DFT results

At the BEEF-vdW level, CuC2NH2Br in P-1 shows a volume of 15 Å3/atom. In the lab, it shows a volume of 13.89 Å³/atom (120 K, diffraction). At the r2SCAN+rVV10 level, LiTlHfCl6 in P-31c shows a volume of 28 Å3/atom. At the PET-OMat-S+D3(BJ) (machine-learned potential) level, triclinic C20H16Br2 in P-1 (at 1.5 GPa) shows a volume of 9 Å3/atom. Experimentally, C20H16Br2 (P-1) at ambient pressure has a volume of 10.60 Å³/atom (133 K, diffraction). At the r2SCAN+rVV10 level, triclinic ZnInF5·7H2O in P-1 shows a volume of 9 Å3/atom. At the r²SCAN level, CuSiAsS in R3m shows a volume of 19 Å3/atom. At the HSE level, In4Al3NP6 in R3m shows a volume of 22 Å3/atom. According to r2SCAN-L, tetragonal Pb2NbTaO6 in P4/mmm (at 4 GPa) has a volume of 13 Å3/atom. At the r²SCAN level, monoclinic Cu3Ge18O32 in Cm shows a volume of 10 Å3/atom. According to MACE-MPA-0 (machine-learned potential), triclinic scandium dioxide in P-1 (+2% uniaxial strain along [001]) has a volume of 11 Å3/atom. At the AM05 level, trigonal KSrRhF6 in P312 shows a volume of 17 Å3/atom. According to r²SCAN, rhombohedral CoNiGe2Si2 in R3m (+2% biaxial strain in the (0001) plane) has a volume of 14 Å3/atom. At the r²SCAN level, tetragonal CaIr2Ga2 in P4/nmm shows a volume of 18 Å3/atom. At the r²SCAN level, cubic Ca6Sn2O in Fm-3m shows a volume of 26 Å3/atom. According to HSE, cubic La2Rh6BC in Fm-3m has a volume of 15 Å3/atom. At the r²SCAN level, Sr7NbSi2N9 in P21/m shows a volume of 16 Å3/atom. According to MACE-MPA-0 (machine-learned potential), rhombohedral CdZn4S3Te2 in R3m (at 4 GPa) has a volume of 23 Å3/atom. According to HSE, tetragonal Zr2O in P42/mnm has a volume of 16 Å3/atom. At the PET-OMat-S (machine-learned potential) level, trigonal Al3BP3Sb in P3m1 (at 2 GPa) shows a volume of 20 Å3/atom. According to LDA, Cu2InScSe3S in P1 has a volume of 22 Å3/atom. According to r²SCAN, monoclinic Ca2PbSnSi2O10 in P21/c has a volume of 13 Å3/atom. According to r²SCAN, tetragonal Cs2CuF5 in P4/mmm has a volume of 21 Å3/atom. According to r2SCAN+rVV10, tetragonal TiPt4 in I4/m has a volume of 15 Å3/atom. At the HSE06+D3 level, orthorhombic LuSeCl in Pmmn shows a volume of 28 Å3/atom. At the GGA-PBEsol level, cubic TiIr2Ge in Fm-3m shows a volume of 14 Å3/atom. At the r2SCAN+U level, triclinic Ba10CuZn4W5O30 in P-1 shows a volume of 13 Å3/atom. According to r²SCAN, tetragonal TiSnTe4 in I-4 has a volume of 38 Å3/atom. At the r²SCAN level, tetragonal Ta2NbC3 in I4/mmm shows a volume of 11 Å3/atom. According to r²SCAN, CrAl2 in Cmcm has a volume of 14 Å3/atom. At the r²SCAN level, orthorhombic Y2WN4 in Fddd shows a volume of 15 Å3/atom. At the r²SCAN level, hexagonal Sc6Co5Al7 in P63/mcm shows a volume of 16 Å3/atom. At the MACE-MPA-0+D3(BJ) (machine-learned potential) level, trigonal Se in P3121 (+0.75% uniaxial strain along [1-100]) shows a volume of 29 Å3/atom. Experimentally, unstrained Se (P3221) has a volume of 27.10 Å³/atom (diffraction). According to r²SCAN, rhombohedral Ti2Ni3Rh3 in R-3m has a volume of 13 Å3/atom.